DFT results

Task: estimate the optB88-vdW result for neutral yttrium on the indium site (Y_{In}) in tetragonal In4 Sr1 Y3 in P4/mmm (32-atom cell).
Answer: density of states within about 0.4 eV of the Fermi level 0.794 states/eV per atom

Q: What does HSE give for the (001) surface of monoclinic K2 O19 Si8 Zn2 in C2 (top layer a half layer of O, then O and SiO, from the bulk band edges)?
A: The surface ionization energy is 8.39 eV.

Task: estimate the r²SCAN+rVV10 result for monoclinic TaSe3 (001) grown on tetragonal HfO2 (100), coincidence cell 3 (remark: this method failed a lab check: work of separation).
Answer: work of separation 0.538 J/m²

Task: estimate the r²SCAN result for trigonal Co1 Ru7 W2 in P3m1.
Answer: density of states within about 0.2 eV of the Fermi level 0.853 states/eV per atom, spin polarisation near the Fermi level -3.14 % and largest spin moment on one atom 1.526 μB

Q: What does r²SCAN give for tetragonal Cu2 Ni1 W1 in I4/mmm?
A: The density is 12.53 g/cm³, the mean distance to the nearest neighbour is 2.558 Å, the lattice constant a is 3.753 Å, the lattice constant c is 6.953 Å and the mean distance from the Cu site to its 12 nearest neighbours is 2.590 Å.

Task: estimate the r²SCAN result for monoclinic In2 S1 Se2 in Cc.
Answer: mean distance from In to its 4 nearest neighbours 2.581 Å

Task: estimate the HSE06 + spin-orbit coupling result for orthorhombic Ag1 S3 Ta1 in Cmcm.
Answer: undoped Seebeck coefficient (c, 300 K) 279 μV/K, undoped Seebeck coefficient (c, 600 K) 182 μV/K and undoped Seebeck coefficient (c, 900 K) 152 μV/K

Q: What does r²SCAN give for BeSiP2 in I-42d?
A: The Frohlich mass (hole) is 0.55 m_e and the Frohlich mass (electron) is 0.37 m_e.

Q: What does r²SCAN give for orthorhombic Nb5 Si1 in Cmmm?
A: The elastic constant (C11) is 235 GPa, the elastic constant (C12) is 157 GPa, the elastic constant (C13) is 149 GPa, the elastic constant (C22) is 242 GPa, the elastic constant (C23) is 149 GPa and the elastic constant (C33) is 231 GPa.

Q: What does r²SCAN give for hexagonal Sn2 Ta1 in P6422?
A: The volume is 20.6 Å³ per atom.
As measured, Sn2 Ta1 (Fddd) has a volume of 22.04 Å³/atom (diffraction).

Q: What does r²SCAN+U shifted to the HSE06 gap give for CeTiSbO6 in P312?
A: The calculated onset above band gap is 2.59 eV, the onset of direct absorption at 10 per μm is 5.76 eV, the direct absorption at 589 nm is 0.00 per μm and the efficiency of an ideal solar cell 0.5 μm thick by direct absorption is 0.7 %.

Q: What does r²SCAN give for cubic Cu3 S2 Se2 in I213?
A: The spin polarisation of the current, negative for the minority spin is 0.00 %, the lowest plasma frequency of any direction is 1.31 eV, the highest plasma frequency of any direction is 1.31 eV, the resistivity times mean free path is 44.9 10⁻¹⁶ Ω m², the resistivity times mean free path, along the best axis is 44.9 10⁻¹⁶ Ω m² and the resistivity times mean free path, along the worst axis is 44.9 10⁻¹⁶ Ω m².